DFT results

RbNaCu2F8 (space group I-4)
functional: hybrid DFT (HSE06)
calculated band gap: 3.58 eV

rhombohedral TaIr3 (space group R-3m)
functional: DFT (PBEsol)
energy of formation: -0.68 eV per atom

trigonal SnGeTe3 (space group P-31m), at 600 kelvin
functional: r²SCAN+rVV10
median free path (heat carriers): 14 nm
median speed (heat carriers): 1.5 km/s
median lifetime (heat carriers): 7.9 ps

monoclinic Pr2Co6Al19 (space group C2/m)
functional: DFT (r2SCAN)
unscreened plasma energy of free electrons: 2.21 eV
least unscreened plasma energy over polarisations: 1.23 eV
lowest plasmon: 16.30 eV
sunlight absorbed by an opaque piece: 46 %
daylight through a 10 nm film: 21 %
width of hyperbolic range: 0.00 eV

tetragonal Ti2CoPdCu2Al2 (space group P-4m2)
functional: DFT (r2SCAN)
elastic constant (C11): 274 GPa
elastic constant (C12): 60.6 GPa
elastic constant (C13): 137 GPa
elastic constant (C33): 202 GPa
elastic constant (C44): 108 GPa
elastic constant (C66): 40.9 GPa

monoclinic yttrium oxysulfate (space group C2/c), at 600 kelvin
functional: DFT (r2SCAN)
frequency below which heat is carried in 100 nm grains (50%): 101 cm-1
frequency below which heat is carried in 100 nm grains (90%): 491 cm-1

monoclinic SrSi4O9 (space group C2)
functional: r²SCAN+rVV10
energy of formation: -3.12 eV per atom

Tl2HgGeTe4 (space group I-42m), holes
functional: r²SCAN with spin–orbit coupling
remark: The undoped crystal's own electrons and holes change the coefficient by 10 μV/K or more up to 10¹⁹ per cm³ at 300 K, up to 10²⁰ at 600 K and up to 10²⁰ at 900 K, and the second set's often at heavier doping and lower temperature too. Those values, of which some even have their sign reversed, hang on the gap, and on giving electrons and holes the same relaxation time. r2SCAN usually makes a gap too narrow. HSE06 gives these bands a gap of 0.32 eV
highest power factor over relaxation time (with a coefficient of at least 100 microvolt per K, 300 K): 3.5 ×10¹⁰ W/(m K² s)
highest power factor over relaxation time (with a coefficient of at least 100 microvolt per K, 600 K): 8.2 ×10¹⁰ W/(m K² s)

β-gallium(II) sulfide, -0.75% axial strain in the [11-20] direction
functional: rev-vdW-DF2
calculated band gap: 1.51 eV
measured: unstrained GaS (beta polytype, hexagonal, P63/mmc): band gap = 2.59 eV (77 K)

orthorhombic Mn2OF3 (space group Imma)
functional: r²SCAN+U
density: 4.24 g/cm³
energy above competing phases: 31 meV/atom

Sc2Ti5O13 (space group Cmcm)
functional: DFT (r2SCAN)
static permittivity: 44.0

tetragonal SmBi2O4I (space group P4/mmm), at 300 kelvin
functional: DFT (r2SCAN)
frequency below which heat is carried (50%): 62 cm-1
frequency below which heat is carried (90%): 258 cm-1

Sr3Mo2N6 (space group Imm2), electrons
functional: r²SCAN with spin–orbit coupling
highest power factor over relaxation time (300 K): 7.5 ×10¹⁰ W/(m K² s)
highest power factor over relaxation time (600 K): 17 ×10¹⁰ W/(m K² s)
highest power factor over relaxation time (900 K): 27 ×10¹⁰ W/(m K² s)

hexagonal Ba2TeS (space group P63/mmc)
functional: r²SCAN+rVV10
highest phonon frequency: 227 cm-1
highest longitudinal phonon frequency at gamma: 227 cm-1
mean phonon frequency: 104 cm-1
Debye temperature of the mean phonon frequency: 200 K
widest phonon gap: 0 cm-1
zero point energy: 19.4 meV/atom

orthorhombic Y2CoRhAl (space group Imm2)
functional: DFT (r2SCAN)
energy of formation: -0.59 eV per atom

trigonal YMg2MnH8 (space group P-3m1)
functional: r²SCAN shifted to the HSE06 gap
refractive index at 589 nm (across c): 2.43
refractive index at 589 nm (along c): 2.64